{"formula": "As2Se5", "sg": "Fdd2", "xc": "r2SCAN+rVV10 shifted to the HSE06 gap", "refractive index at 589 nm (along a)": 3.02, "refractive index at 589 nm (along b)": 2.83, "refractive index at 589 nm (along c)": 2.87, "observed": "As2Se5 (amorphous, glass): refractive index = 2.653 (at 5000 nm)"}
{"formula": "GdCo2Si2", "sg": "I4/mmm", "xc": "r2SCAN meta-GGA", "unscreened plasma energy of free electrons [eV]": 3.15, "lowest plasmon [eV]": 17.89, "plasmonic quality −ε1/ε2 at 633 nm": 0.03, "sunlight absorbed by an opaque piece [%]": 47, "daylight through a 10 nm film [%]": 34, "width of hyperbolic range [eV]": 0.00}
{"formula": "zinc blende BN", "case": "defect pair of a H interstitial and a N-site vacancy (Hᵢ–V_N)", "xc": "HSE06 hybrid DFT", "remark": "v_N–H_i(-1) can rearrange into a lower defect; v_N–H_i can rearrange into a lower defect", "net spin moment (charge -1) [μB]": 1}
{"formula": "IrSc₃Si₃", "sg": "C2/m, monoclinic", "xc": "r2SCAN meta-GGA", "interband ε2 (0.5 eV)": 62, "interband ε2 (0.75 eV)": 42, "interband ε2 (1 eV)": 25, "interband ε2 (1.25 eV)": 19, "interband ε2 (1.5 eV)": 14, "interband ε2 (2 eV)": 14}
{"formula": "BiCs₂Br₅", "sg": "Pnma, orthorhombic", "xc": "r2SCAN+rVV10 shifted to the HSE06 gap", "onset of direct absorption at 1 per μm [eV]": 3.88, "calculated onset above band gap [eV]": 0.00, "onset of direct absorption at 10 per μm [eV]": 3.96, "direct absorption at 589 nm [per μm]": 0.00, "efficiency of an ideal solar cell 0.5 μm thick by direct absorption [%]": 0.1}
{"formula": "TlK₂CsCl₄", "sg": "P2/m, monoclinic", "xc": "DFT (PBEsol)", "mean electron effective mass [electron masses]": 0.67}
{"formula": "TiMoCN", "sg": "R3m", "xc": "PET-MAD-S 1.6 (machine-learned potential)", "bulk modulus [GPa]": 277}
{"formula": "RbAgTiCl6", "sg": "P312", "xc": "r2SCAN+rVV10 shifted to the HSE06 gap", "refractive index at 589 nm (across c)": 2.10, "refractive index at 589 nm (along c)": 1.88}
{"formula": "Nb₅Sr₂O₉", "sg": "P4/mmm, tetragonal", "xc": "r2SCAN meta-GGA", "volume [Å³ per atom]": 13, "observed": "volume = 12.90 Å³/atom (293 K, diffraction)"}
{"formula": "WYN₃", "sg": "Pm, monoclinic", "xc": "PET-MAD-S 1.6 (machine-learned potential)", "lowest optical phonon at the zone centre (negative if imaginary) [cm⁻¹]": 170.3}
{"formula": "Sr₃SbP", "sg": "P2₁/c, monoclinic", "xc": "r2SCAN+rVV10", "bulk modulus [GPa]": 35}
{"formula": "theta-Al₂O₃", "sg": "C2/m, monoclinic", "case": "defect pair of an Al-site vacancy and a Ga-on-Al substitution (VAl–GaAl)", "xc": "PBE0", "binding energy (positive if they attract) (Ga_Al(0) + v_Al(0) → Ga_Al–v_Al(0)) [eV]": -0.19, "binding energy (positive if they attract) (Ga_Al(0) + v_Al(-1) → Ga_Al–v_Al(-1)) [eV]": -0.19, "binding energy (positive if they attract) (Ga_Al(0) + v_Al(-2) → Ga_Al–v_Al(-2)) [eV]": 0.14}
{"formula": "monoclinic Ga₂O₃", "case": "defect pair of a Cl-on-O substitution and a C-on-O substitution (ClO–CO)", "xc": "HSE06 hybrid DFT", "binding energy (positive if they attract) (C_O(0) + Cl_O(+1) → C_O–Cl_O(+1)) [eV]": 0.18, "binding energy (positive if they attract) (C_O(-2) + Cl_O(+1) → C_O–Cl_O(-1)) [eV]": 1.39}
{"formula": "Mo₃Co₂Cs₂O₁₂", "sg": "P2₁2₁2₁, orthorhombic", "xc": "r2SCAN+U", "mean Bader basin volume (Cs) [Å³]": 35.3, "mean Bader basin volume (Co) [Å³]": 9.1, "mean Bader basin volume (Mo) [Å³]": 11.0, "mean Bader basin volume (O) [Å³]": 16.5}
{"formula": "TlSCN", "sg": "Pbcm, orthorhombic", "xc": "r2SCAN meta-GGA", "distance to the next valence band [eV]": 0.64}
{"formula": "Pd₄Ti₂ZrSb₄", "sg": "Pm, monoclinic", "xc": "r2SCAN meta-GGA", "electrons per atom (filled shells, Zr 4d)": 3.0, "band centre from the Fermi level (filled shells, Zr 4d) [eV]": -2.49, "electrons per atom (filled shells, Ti 3d)": 2.9, "band centre from the Fermi level (filled shells, Ti 3d) [eV]": -1.71, "electrons per atom (filled shells, Pd 4d)": 9.3, "band centre from the Fermi level (filled shells, Pd 4d) [eV]": -3.59}